formula; space group; system; theory; remark; result; lab value
VPt5Ag2; I4/mmm, no. 139; -; DFT-PBEsol; -; formation energy -0.24 eV per atom; -
C12H19NO6; P2_1, no. 4; -; r2SCAN+rVV10 shifted to the HSE06 gap; -; "refractive index at long wavelengths 1.62; electronic permittivity 2.63; refractive index at 589 nm 1.64; birefringence at long wavelengths 0.051; birefringence at 589 nm 0.055; Abbe number 48"; -
TiIrPtGa; I-4m2; -; DFT-r2SCAN; -; volume 14.6 Å³ per atom; -
KZn4Sb3O12; R3, no. 146; -; DFT-r2SCAN; -; "electrons per atom (filled shells, K 3p) 6.0; band centre from the valence band top (filled shells, K 3p) -11.16 eV; electrons per atom (filled shells, Zn 3d) 9.9; band centre from the valence band top (filled shells, Zn 3d) -3.89 eV; electrons per atom (filled shells, Sb 5s) 0.7; band centre from the valence band top (filled shells, Sb 5s) -8.01 eV"; -
CaAgGa6; P4/mmm; -; DFT-r2SCAN; -; "plasma frequency 5.35 eV; rms Fermi velocity 8.96 ×10⁵ m/s; resistivity times mean free path 16.5 ×10⁻¹⁶ Ω m²; lowest plasma frequency 3.66 eV; highest plasma frequency 6.03 eV; resistivity times mean free path along best axis 13.2 ×10⁻¹⁶ Ω m²"; -
Pm-3m ScPt3(110) on P63/mmc PdTe(10-10); -; -; r2SCAN+rVV10; -; "work of separation 2.48 J/m²; shortest distance across 2.78 Å; contact potential -0.17 eV"; -
CuAu-I GaAlAs2; -; -; DFT-r2SCAN; -; magnetic moment 0.00 μB per atom; -
BaTe2F10; C2/c, no. 15; -; GW (G0W0@r2SCAN); -; theoretical band gap 8.54 eV; -
Ta11Nb; Cmmm, no. 65; -; DFT-r2SCAN; -; "plasma frequency 7.56 eV; rms Fermi velocity 5.66 ×10⁵ m/s; resistivity times mean free path 5.18 ×10⁻¹⁶ Ω m²; lowest plasma frequency 7.16 eV; highest plasma frequency 8.20 eV; resistivity times mean free path along best axis 4.38 ×10⁻¹⁶ Ω m²"; -
AgZn2AlS4; I-42m, no. 121; Ni_{Zn} defect, at the chemical potential limit most favorable to the defect; r2SCAN with HSE06 band edges; -; formation energy with Fermi level in mid gap 0.36 eV; -
Mn2Ga; I4/mmm, no. 139; -; DFT-r2SCAN; -; density 6.85 g/cm³; -
SrV3O7; Pmmn; (101) surface, ending in O (out of VO) over 2 O, Sr, V (out of VO) and 2 O; r2SCAN+U; -; "filled surface states above valence top 0.29 eV; empty surface states below conduction bottom 0.16 eV; tensile surface stress averaged over directions 0.4 N/m"; -
Fe3V2P6O24Te; P1; -; r2SCAN+U; -; density 3.68 g/cm³; -
Ho2Pd2Pb; P4/mbm, no. 127; -; DFT-r2SCAN; -; volume 21.9 Å³ per atom; volume = 21.76 Å³/atom (diffraction)
(010)-oriented PtSnSe surface; Pca2_1, no. 29; terminated by Se over Pt; DFT-r2SCAN; -; surface energy 0.57 J/m²; -
Fe6O7F5; C2, no. 5; -; r2SCAN+U; -; "electron mass (at 2° from [101]) 0.90 m_e; electron mass (along b) 1.4 m_e; electron mass (at 10° from [10−1]) 26 m_e"; -
ScAl(BO3)2; R-3, no. 148; -; DFT-r2SCAN; -; volume 8.9 Å³ per atom; -
In2TiO5; Pnma; Cl on O's site, site 4c at 0.37 0.25 0.15; r2SCAN with HSE06 band edges; further charges may be stable; "transition level above valence band (+1/0) 3.68 eV; transition level below conduction band (+1/0) 0.01 eV"; -
(110)-oriented Ba6Sn2NF surface; Fm-3m, no. 225; terminated by 2 Ba over Ba2Sn2NF; r2SCAN+rVV10; -; work function 2.04 eV; -
Ba2P2S6; P2_1/c, no. 14; Br_{S} defect, 4e Wyckoff site, (x, y, z) = (0.31, 0.53, 0.25); r2SCAN+rVV10 with HSE06 band edges; -; "unpaired electrons (charge +1) 0.00; unpaired electrons (charge 0) 1; unpaired electrons (charge -1) 0.00"; -
TiW3(PO4)6; P1; -; r2SCAN+U shifted to the HSE06 gap; -; "theoretical onset above band gap 0.06 eV; onset of direct absorption at 10 per μm 3.78 eV; direct absorption at 589 nm 0.95 per μm; efficiency of an ideal solar cell 0.5 μm thick by direct absorption 23.5 %"; -
CrMn2Fe5; I4/mmm, no. 139; -; DFT-r2SCAN; -; "mean Bader basin volume (Cr) 11.7 Å³; mean Bader basin volume (Mn) 11.8 Å³; mean Bader basin volume (Fe) 12.7 Å³"; -
Cu2ZnSiSe4; I-4; electrons; HSE06 with spin–orbit coupling; -; "highest power factor over relaxation time (with a coefficient of at least 100 microvolt per K, 300 K) 1.5 ×10¹⁰ W/(m K² s); highest power factor over relaxation time (with a coefficient of at least 100 microvolt per K, 600 K) 4.4 ×10¹⁰ W/(m K² s)"; -
Ga2AlAsSb2; P3m1, no. 156; -; DFT-PBEsol; -; formation energy -0.15 eV per atom; -